- LuN [Fm-3m]: r2SCAN0 unit-cell parameter a 4.746 angstrom [measured: a = 4.765 Å (295 K, powder X-ray diffraction)]
- tetragonal Cu2MnHfS4 [I-42m], +2% biaxial strain in the (010) plane: LDA+U largest single-site spin moment (m_max) 4.493 μ_B
- monoclinic Cd3Zn3S2Te4 [Cm]: r2SCAN lowest zone-center optical phonon frequency (negative if imaginary) 23.65 cm⁻¹
- P-3m1 Pr2O2S(01-11) on R-3m RbHoSe2(10-11): r2SCAN+rVV10 with HSE06 band edges (remark: 4f levels left out) E_v(Pr2O2S) - E_v(RbHoSe2) -0.99 eV, E_c(Pr2O2S) - E_c(RbHoSe2) 0.32 eV